DFT results

| formula | theory | V/N [A^3/atom] | expt. |
|---|---|---|---|
| anti-rutile Ti2N | DFT (PBEsol) | 12.0 | volume 12.37 Å³/atom (diffraction) |